Simulation summary

YPd4In2Al [R-3m] / DFT-r2SCAN / resistivity–mean free path product along the worst axis: 14.3 ×10⁻¹⁶ Ω m²
LaNiRhSn2 [P4/nmm] / DFT-HSE06 / computed energy band gap: 0.00 eV
AgGaS4Sn [I-4] / r²SCAN+rVV10 / band center ε_5s − E_VBM of occupied Sn states: -8.18 eV / 5p orbital population per Sn atom (occupied states): 1.9 / 3p orbital population per S atom (occupied states): 4.6 / band center ε_3p − E_VBM of occupied S states: -2.45 eV
Ti2N(111) (anti-rutile type)–Ta(110) interface / r²SCAN+rVV10 / interfacial work of separation: 4.06 J/m2 / work of adhesion (capped at twice the metal surface energy): 4.06 J/m2 / contact angle: 65.1 deg / film–substrate separation: 1.16 Å
Cr10Ni3O18 [P-3] / r²SCAN+U / Pugh's ratio B/G: 1.94 / v_l: 8.28 km s⁻¹ / shear wave velocity: 4.58 km s⁻¹ / Debye velocity: 5.10 km s⁻¹ / Debye temperature θ_D: 713 K / amorphous limit of the lattice thermal conductivity: 2.1 W/(m K)
PbV2O6 [Pnma] / DFT-r2SCAN / Pugh's ratio B/G: 2.15 / v_l: 4.75 km s⁻¹ / shear wave velocity: 2.54 km s⁻¹ / Debye velocity: 2.84 km s⁻¹ / Debye temperature θ_D: 363 K / amorphous limit of the lattice thermal conductivity: 1.0 W/(m K)
B2F3Gd3O6 [C2/c] / DFT-r2SCAN / VBM offset between the two spin channels: 0.01 eV / opposite-spin conduction band edge above the CBM: 0.20 eV
Au3Cu2V [P4/mmm] / DFT-r2SCAN / DOS at E_F: 0.36 per eV per atom
Ba3Ir2O9Y [P63/mmc] / DFT-r2SCAN / atomic volume: 14.5 A^3/atom [experiment: volume = 14.62 Å³/atom (diffraction)]
Sc2(SeO3)3 (scandium selenite) [P63/m], positive charge carriers (holes) / HSE06 with spin–orbit coupling (remark: The holes are so heavy that they may hop rather than move in bands, which the calculation assumes) / peak thermoelectric power factor per relaxation time at 300 K: 11 ×10¹⁰ W/(m K² s) / peak thermoelectric power factor per relaxation time at 600 K: 10 ×10¹⁰ W/(m K² s) / peak thermoelectric power factor per relaxation time at 900 K: 10 ×10¹⁰ W/(m K² s)
FeGe2La [P-1] / DFT-r2SCAN / bulk elastic modulus: 85 GPa
BaPdRhSb2 [P4/nmm] / DFT-r2SCAN / Ba 5d partial density of states at the Fermi level per eV per Ba atom: 0.45 / Rh 4d partial density of states at the Fermi level per eV per Rh atom: 1.25 / Pd 4d partial density of states at the Fermi level per eV per Pd atom: 0.22 / Sb 5s partial density of states at the Fermi level per eV per Sb atom: 0.046 / Sb 5p partial density of states at the Fermi level per eV per Sb atom: 0.48
C14H18N4O4 [P21/c] / r²SCAN+rVV10 / average partial charge on carbon by Bader partitioning: 0.44 e / average partial charge on hydrogen by Bader partitioning: 0.22 e / average partial charge on oxygen by Bader partitioning: -1.29 e / average partial charge on nitrogen by Bader partitioning: -1.25 e
HfMo2(110)/rhombohedral LaAlO3(11-20) / r²SCAN+rVV10 (remark: this method failed a lab check: work of separation) / interfacial work of separation: 2.51 J/m2
Bi2CuNi [P-3m1], (11-22)-oriented surface, no spin / DFT-r2SCAN / surface formation energy: 0.74 J/m2
Sn2SrZn2 [P21/m] / DFT-r2SCAN / magnetization M: 0.00 μB per atom
Cu2F8Y [I422] / DFT-r2SCAN / average partial charge on yttrium by Bader partitioning: 2.43 e / average partial charge on copper by Bader partitioning: 1.51 e / average partial charge on fluorine by Bader partitioning: -0.68 e
S6TiV2 [C2/m] / r²SCAN with spin–orbit coupling / spin magnetization: 0.14 T
alpha-arsenic telluride [C2/m], Sb_Te, site 4i at 0.28 0 0.34 / DFT-HSE06 / (1-/1+) thermodynamic transition level above the valence band edge: 0.13 eV / (1-/1+) thermodynamic transition level below the conduction band edge: 0.61 eV
NiPt6Rh [P4/mmm] / DFT-r2SCAN / density ρ: 18.9 g/cm^3
CrS2Sb [R-3m] / DFT-r2SCAN / resistivity–mean free path product along the worst axis: 422 ×10⁻¹⁶ Ω m²
ordered Cd0.25Hg0.75Se0.25Te0.75 [Amm2] / DFT-r2SCAN / atomic volume: 33.9 A^3/atom
CoMg6NiO8 [P4/mmm], V_Mg^{×} (site 3 of 3), 32-atom cell / PBEsol+DMFT / long-time d-shell moment in the paramagnet (maximum over sites): 3.775 μB / max. d-shell μ_inst: 3.801 μB
1T-PtS2 [P-3m1], Eu on Pt's site / r²SCAN+rVV10 with HSE06 band edges / ZPL energy for electron capture by the 0 charge state: 0.68 eV / relaxation energy E_rel (electron capture, initial charge 0): 0.02 eV / E_em (radiative e⁻ capture, initial charge 0): 0.66 eV / emission linewidth at 300 K for electron capture by the 0 charge state: 0.08 eV